Experimental results

## Bi2Pt (Pa-3, 12 atoms per cell, diffraction)
Lab-measured results
unit cell volume: 301 Å³

## Ca3V2Si3O12 (goldmanite, Ia-3d, Z = 8, synthetic end member)
Lab-measured results
unit cell volume: 1758 Å³

## CaAg2Ge2 (ThCr2Si2 type, I4/mmm, Z = 2)
Lab-measured results
unit cell volume: 204.9 Å³

## C9H8INO2S (P-1, 44 atoms per cell, 298 K, diffraction)
Lab-measured results
unit cell volume: 558.2 Å³

## Ca5P3ClO12 (P63/m, Z = 2, diffraction)
Lab-measured results
unit cell volume: 537.6 Å³

## FeO (B1, Fm-3m, 8 atoms per cell)
Lab-measured results
unit cell volume: 81.41 Å³

## Sr2P6Rh7 (P-421m, 30 atoms per cell, diffraction)
Lab-measured results
unit cell volume: 503.1 Å³

## Rb2ReI6 (K2PtCl6 type, Fm-3m, 36 atoms per cell)
Lab-measured results
unit cell volume: 1451 Å³